Computed values

compound; space group; case; experimental value; theory; remark; result
RhV; Cmmm, No. 65; -; RhV (P4/mmm): volume 13.58 Å³/atom (diffraction); r²SCAN; -; average volume per atom 13 Å³/atom
amorphous germanium-antimony-sulfur (38 at.% Ge, 19 at.% Sb and 43 at.% S); -; -; -; r2SCAN+rVV10; a learned potential made the glass; "harmonic phonon specific heat at 500 K 0.375 kJ/(kg K); harmonic phonon specific heat at 600 K 0.379 kJ/(kg K)"
B-ditantalum pentoxide; C2/c, No. 15; F(O) defect, 8f site, fractional coordinates 0.11, 0.45, 0.97; -; DD-RSH-CAM; further charges may be stable; PL band width W(300 K) for hole capture by the 0 state 0.67 eV
AlTi2C; R-3m, No. 166; -; -; GGA-PBEsol; -; average volume per atom 14 Å³/atom
amorphous In35.1Zn6.2O58.8; -; -; -; r2SCAN+rVV10; a learned potential made the glass; "harmonic phonon specific heat at 500 K 0.425 kJ/(kg K); harmonic phonon specific heat at 600 K 0.436 kJ/(kg K)"
Co2ZrSiC; Cmcm, No. 63; -; -; r²SCAN; -; magnetic moment per atom 0.0 μB/atom
FePdCu; P21/m; -; -; r²SCAN; -; DOS at the Fermi level 0.44 per eV per atom
UYRb2Se4; P2/m, No. 10; -; -; r2SCAN+rVV10 shifted to the HSE06 gap; -; "n_∞ 2.53; high-frequency relative permittivity 6.41; 589 nm refractive index 2.03; double refraction at long wavelengths 0.474; 589 nm birefringence 0.365; direct-transition absorption onset at α = 1 × 10⁴ cm⁻¹ 0.99 eV"